Computed values

## Cs2CmBr6 in P-3m1, #164
r2SCAN+rVV10 results
volume: 35.9 Å3/atom

## CdPbSSe in P-6m2
PET-MAD-S 1.6 (machine-learned potential) results
volume: 24.9 Å3/atom

## La3CdO in Pm-3m, #221, uniaxially strained by -1% along [110]
PET-MAD-S 1.6 (machine-learned potential) results
volume: 25.5 Å3/atom

## AlCo2W in Fm-3m, #225
DFT (PBEsol) results
volume: 12.3 Å3/atom

## Gd3GaO in Pm-3m, -1.2% uniaxial strain along [001]
HSE12s results
remark: not the ground state
volume: 21.8 Å3/atom

## MnTl2Te2 in R-3m, #166
HSE06+D3 results
volume: 29.4 Å3/atom

## InLi2I3 in P-4m2, #115, pressure: 4 GPa
DFT (PBEsol) results
volume: 28.0 Å3/atom

## molybdenum mononitride (MoN) in P6_3/mmc, #194, uniaxially strained by +1% along [0001]
vdW-DF3-opt1 results
volume: 10.0 Å3/atom
measured: unstrained MoN (P63mc): volume = 10.01 Å³/atom (diffraction)

## RhNb4Ti4 in I4/mmm, #139
DFT (PBEsol) results
volume: 16.4 Å3/atom

## Zn2PdMg in P4/mmm, #123
HISS results
volume: 15.2 Å3/atom

## RbGeI2Cl in Cm, #8
r2SCAN+rVV10 results
volume: 37.1 Å3/atom

## antiperovskite InLa3N in Pm-3m, #221
r2SCAN meta-GGA results
volume: 27.2 Å3/atom
measured: volume = 26.96 Å³/atom (diffraction)